With DFT-PBEsol, we obtain for NaCl-type barium selenide a ν_VRH of 0.263, a speed of sound (longitudinal, polycrystalline) of 3.730 km/s, an isotropic aggregate V_S of 2.117 km/s and a Debye temperature from elastic constants of 213.7 K. With DFT-PBEsol, we obtain for rock-salt LiCl [Fm-3m] a ν_VRH of 0.224, a speed of sound (longitudinal, polycrystalline) of 5.565 km/s, an isotropic aggregate V_S of 3.318 km/s and a Debye temperature from elastic constants of 432.1 K. Experimentally, LiCl (Fm-3m) has a Poisson's ratio of 0.244 (single crystal, 300 K), a longitudinal speed of sound of 5.26 km/s (NaCl structure, polycrystal, derived from elastic constants and density, VRH average), a transverse speed of sound of 3.052 km/s (rock salt, 295 K, Hill average of single-crystal constants, ultrasonic pulse) and a Debye temperature of 422 K (calorimetric, limit T to 0 K). Calculations on half-Heusler ZrCoSb with DFT-PBEsol yield a ν_VRH of 0.262, a speed of sound (longitudinal, polycrystalline) of 5.646 km/s, an isotropic aggregate V_S of 3.205 km/s and a Debye temperature from elastic constants of 403.2 K. Measurements on ZrCoSb (F-43m) find a longitudinal speed of sound of 5.488 km/s (half-Heusler, ceramic), a transverse speed of sound of 3.123 km/s (polycrystal, 96% dense, ultrasonic pulse-echo) and a Debye temperature of 376 K (polycrystal, 96% dense, from elastic constants, from pulse-echo sound velocities). With DFT-PBEsol, we obtain for RhAl₃ [Pm3̄m] a ν_VRH of 0.341, a speed of sound (longitudinal, polycrystalline) of 6.357 km/s, an isotropic aggregate V_S of 3.123 km/s and a Debye temperature from elastic constants of 431.2 K. Calculations on zincblende gallium phosphide (-2.4% biaxial strain in the (001) plane) with DFT-PBEsol yield a ν_VRH of 0.265, a speed of sound (longitudinal, polycrystalline) of 6.256 km/s, an isotropic aggregate V_S of 3.537 km/s and a Debye temperature from elastic constants of 434.8 K. In experiments on unstrained GaP (F-43m), the longitudinal speed of sound is 6.32 km/s (298 K), the transverse speed of sound is 3.75 km/s and the Debye temperature is 446 K (300 K). In experiments on unstrained GaP (zincblende, F-43m), the Poisson's ratio is 0.307. With DFT-PBEsol, we obtain for W₂IrCu [Pmm2] a ν_VRH of 0.326, a speed of sound (longitudinal, polycrystalline) of 5.076 km/s, an isotropic aggregate V_S of 2.581 km/s and a Debye temperature from elastic constants of 355.7 K. Calculations on alpha-CsCl [Pm-3m] (at 1.5 GPa) with DFT-PBEsol yield a ν_VRH of 0.266, a speed of sound (longitudinal, polycrystalline) of 3.212 km/s, an isotropic aggregate V_S of 1.815 km/s and a Debye temperature from elastic constants of 190.2 K. In the lab, CsCl (CsCl structure, Pm-3m) at ambient pressure shows a transverse speed of sound of 1.585 km/s (polycrystal, derived from elastic constants and density, VRH average). In the lab, CsCl (CsCl type, Pm-3m) at ambient pressure shows a longitudinal speed of sound of 2.809 km/s (298 K, Hill average from single-crystal constants, ultrasonic pulse) and a Debye temperature of 160.5 K (298 K, from elastic constants, Hill average from single-crystal constants). In the lab, CsCl (Pm-3m) at ambient pressure shows a Poisson's ratio of 0.27.